{"formula": "tetragonal HgAl2S4", "sg": "I-4, No. 82", "xc": "PET-OMAD-S (machine-learned potential)", "modulus of rigidity (Hill average) [GPa]": 22.59, "Young's modulus (Voigt–Reuss–Hill average) [GPa]": 57.01, "C11 [GPa]": 59.17, "C12 [GPa]": 27.83, "C13 [GPa]": 31.98, "C33 [GPa]": 57.53}
{"formula": "NaI", "sg": "Fm-3m", "xc": "GGA-PBE", "modulus of rigidity (Hill average) [GPa]": 8.58, "Young's modulus (Voigt–Reuss–Hill average) [GPa]": 21.76, "C11 [GPa]": 31.16, "C12 [GPa]": 7.95, "C44 [GPa]": 6.99, "maximum zone-centre vibrational frequency of the computational cell [cm-1]": 116.9, "experiment": "shear modulus = 8.4 GPa, Young's modulus = 22 GPa, C11 = 30.1 GPa (at 300 K, on a single crystal), C12 = 8.8 GPa (NaCl structure, single crystal, 298 K, adiabatic, ultrasonic), C44 = 7.2 GPa (single crystal)"}